Formula; Symmetry; Case; Theory; Remark; Result; lab value
Sc₈GeSe₄S₃; R-3m; -; HSE06 hybrid DFT; -; calculated band gap 0.00 eV; -
ZnAg₂Sr; Cmcm; -; r2SCAN meta-GGA; -; "daylight through a 10 nm film 37 %; width of hyperbolic range 0.00 eV; mean interband ε2 from 800 to 2500 nm 43"; -
ZnEuB₅O₁₀; P2₁/c; -; r2SCAN meta-GGA; -; "effective density of valence states at 300 K 3.4e+20 per cm³; distance to the next valence band of its spin 0.00 eV; distance to the valence top of the other spin 0.15 eV"; -
Ca₄As₂S; I-42d; -; r2SCAN meta-GGA; -; "electrons per atom (filled shells, As 4s) 1.8; band centre from the valence band top (filled shells, As 4s) -9.49 eV; electrons per atom (filled shells, As 4p) 5.0; band centre from the valence band top (filled shells, As 4p) -1.33 eV; electrons per atom (filled shells, S 3p) 5.4; band centre from the valence band top (filled shells, S 3p) -3.16 eV"; -
In₂Ag₂Mg₂Ba; R-3m; -; r2SCAN meta-GGA; -; "field gradient Vzz (Ba) -0.46 ×10²¹ V/m²; field gradient's asymmetry (Ba) 0.00; quadrupole coupling size (Ba) 2.62 MHz; highest NQR line (Ba) 1.31 MHz; field gradient Vzz (Mg) 0.46 ×10²¹ V/m²; field gradient's asymmetry (Mg) 0.00"; -
AlGa₃NAs₃; Pm; -; GGA-PBEsol; -; lowest optical phonon at the zone centre (negative if imaginary) 47.08 cm⁻¹; -
CuNi₂Sr₂; P-3m1; spin-orbit: if heavy; r²SCAN with the coupling to phonons; -; Sommerfeld coefficient γ in r2SCAN, with any correction for spin-orbit coupling 8.41 mJ/(mol K²); -
Au₂SrO₄; I4₁/a; N dopant on an O site; r²SCAN with HSE06 band edges; -; "zero phonon line (hole capture at charge -1) 2.56 eV; relaxation energy (hole capture at charge -1) 0.30 eV; mean phonon energy (hole capture at charge -1) 51 meV; lower bound on the Huang Rhys factor (hole capture at charge -1) 5.8; classical barrier to nonradiative capture (hole capture at charge -1) 4.33 eV; emission peak if radiative (hole capture at charge -1) 2.26 eV"; -
GaAuCr₄C₂; P-6m2; -; r2SCAN meta-GGA; -; "permittivity at 633 nm (ε1) -3.2; permittivity at 633 nm (ε2) 20"; -
Sc6RuRh5; Cmmm; -; r2SCAN meta-GGA; -; "wavelength (dip in reflectance) 420 nm; reflectance (dip in reflectance) 32 %"; -
VTeSe; C2/m; -; r²SCAN+rVV10; -; "mean Bader charge (V) 1.26 e; mean Bader charge (Te) -0.46 e; mean Bader charge (Se) -0.79 e"; -
alpha-AlTi₃C₂; -; -; r2SCAN meta-GGA; -; "thermal expansion at 300 K (a) 6.5 ppm/K; thermal expansion at 300 K (b) 6.5 ppm/K; thermal expansion at 300 K (c) 6.5 ppm/K"; linear thermal expansion coefficient 8.3 10⁻⁶/K (powder, in the basal plane, 298 to 1073 K, high-temperature X-ray diffraction), linear thermal expansion coefficient 11.1 10⁻⁶/K (powder, along c, 298 to 1073 K, high-temperature X-ray diffraction)
Al₂InSb₃; Cc; 121Sb Mössbauer effect; r²SCAN+rVV10; -; mean isomer shift against InSb 1.14 mm/s; -
Cs₂SiSe₄; C2/m; valence-band holes; r²SCAN with spin–orbit coupling; -; "Seebeck coefficient at 600 K (doping 1e+18 per cm³) 670 μV/K; Seebeck coefficient at 600 K (doping 1e+19 per cm³) 472 μV/K; Seebeck coefficient at 600 K (doping 1e+20 per cm³) 274 μV/K; Seebeck coefficient at 600 K (doping 1e+21 per cm³) 84 μV/K"; -
MgS; F-43m; -; DFT-LDA; -; volume 21.9 Å³ per atom; MgS (Fm-3m): volume 17.61 Å³/atom (diffraction)
W₄Co₄Tl₅Na₂KO₂₀; P1; -; r²SCAN+U; -; energy of formation -1.69 eV per atom; -
Ga₄LaNaS₈; Fddd; Si dopant on a Ga site, Wyckoff position 32h (0.12, 0.26, 0.75), at the chemical potential limit most favourable to the defect; r²SCAN with HSE06 band edges; further charges may be stable; formation energy with Fermi level in mid gap 0.00 eV; -
Ti2B3; Cmcm; (001) surface, ending in Ti2B3 over Ti2B3; r2SCAN meta-GGA; -; surface energy 3.78 J/m²; -
ThGeTe; I4/mmm; -; r²SCAN+rVV10; -; bulk modulus 82 GPa; -
ZrGeO₄; Pmmm; -; r²SCAN+rVV10; doubtful: it includes the strain energy of another functional's geometry; energy of formation -2.72 eV per atom; -
KMgPCl6; P312; +3.6% biaxial strain in the (10-10) plane, other dimensions held; PBEsol0; -; calculated smallest direct gap 4.918 eV; -
tetragonal zircon BiVO4; I41/amd; +3% uniaxial strain along [001]; r2SCAN meta-GGA; -; lowest optical phonon at the zone centre (negative if imaginary) 45.99 cm⁻¹; -
KAs; P2₁2₁2₁; -; r²SCAN+rVV10 and r²SCAN; signs depend on the cell's orientation; "piezoelectric stress coefficient (e14) 0.08 C/m²; piezoelectric stress coefficient (e25) 0.22 C/m²; piezoelectric stress coefficient (e36) -0.07 C/m²"; -
kesterite-type SnMgCu₂Se₄; -; -; r2SCAN meta-GGA; -; "energy above hull 21 meV/atom; cohesive energy 3.47 eV/atom; density 5.07 g/cm³; formation energy with spin-orbit coupling -0.612 eV/atom"; SnMgCu2Se4 (tetragonal, I-42m): density 5.188 g/cm³ (directly measured density)
spinel MgY₂S₄; Fd-3m; Y-on-Mg antisite; HSE06 hybrid DFT; further charges may be stable; "transition level above valence band (+1/0) 2.74 eV; transition level below conduction band (+1/0) 0.04 eV"; -
W₀.₅Ta₀.₁₅Si₀.₀₈B₀.₂₇ amorphous alloy; -; -; r2SCAN meta-GGA; a learned potential made the glass; "harmonic heat capacity (100 K) 0.101 J/(g K); harmonic heat capacity (150 K) 0.129 J/(g K); harmonic heat capacity (200 K) 0.147 J/(g K); harmonic heat capacity (250 K) 0.160 J/(g K); harmonic heat capacity (300 K) 0.169 J/(g K); harmonic heat capacity (400 K) 0.181 J/(g K)"; -
Hf6SnBi2; P-62m; +3% uniaxial strain along [0001]; GGA-PBEsol; -; "density of states within about 0.2 eV of the Fermi level 0.375 states/eV per atom; energy relative to the unstrained cell 6.370 meV/atom; uniaxial stress, positive in tension 3.094 GPa"; -
Fe₇Si₃; R-3m; -; r2SCAN meta-GGA; -; energy of formation -0.19 eV per atom; -
Cr₃Ta₄; I4/mmm; -; r2SCAN meta-GGA; -; density of states within about 0.2 eV of the Fermi level 1.148 states/eV per atom; -
LaZrPt2Ge2; P-3m1; -; HSE06 hybrid DFT; -; "elastic constant C33 164.9 GPa; elastic constant C44 47.79 GPa; Poisson's ratio (Hill average) 0.304; longitudinal speed of sound in a polycrystal 4.409 km/s; transverse speed of sound in a polycrystal 2.339 km/s; elastic Debye temperature 286.5 K"; -
Ga₂MnS₂Se₂; P1; -; r2SCAN meta-GGA; -; mean electron mass 0.74 electron masses; -
TiScLa₂O₆; P2₁/c; -; r²SCAN+U; -; "energy above hull 3 meV/atom; density 5.98 g/cm³"; -